| compound | symmetry | case | method | result | lab value |
|---|---|---|---|---|---|
| Na<sub>6</sub>CrS<sub>4</sub> | No. 186 | ferromagnetic (0001) sheets with alternating magnetization | r²SCAN | unit-cell parameter a 8.996 angstrom; cell length c 6.793 angstrom; mass per unit volume 2.219 g/cm^3; mean NN distance 2.598 angstrom | - |
| LaFCl<sub>2</sub> | No. 160 | - | r2SCAN+D3(BJ) | unit-cell parameter a 4.168 angstrom; cell length c 19.14 angstrom; mass per unit volume 3.957 g/cm^3; mean NN distance 2.697 angstrom; mean nearest-neighbour (NN) distance of fluorine for a coordination number of 3 2.406 angstrom | - |
| alpha-SnS | Pnma | +3% biaxial strain in the (100) plane | r²SCAN | unit-cell parameter a 11.08 angstrom; b 4.073 angstrom; cell length c 4.686 angstrom; mass per unit volume 4.734 g/cm^3; mean NN distance 2.637 angstrom; shortest Sn–X distance (X in the first shell) 2.637 angstrom | SnS (orthorhombic, Pnma): a = 4.329 Å (a, setting, XRD, on the paper's own axes); unstrained SnS (orthorhombic, Pnma): density = 5.22 g/cm³ (298 K) |
| Ba2Cu2Cd2Te5 | P1 | at 0.5 GPa | HSE06 | unit-cell parameter a 7.846 angstrom; b 9.175 angstrom; cell length c 11.03 angstrom; mass per unit volume 6.019 g/cm^3; mean NN distance 2.812 angstrom; shortest Cd–X distance (X in the first shell) 2.771 angstrom | - |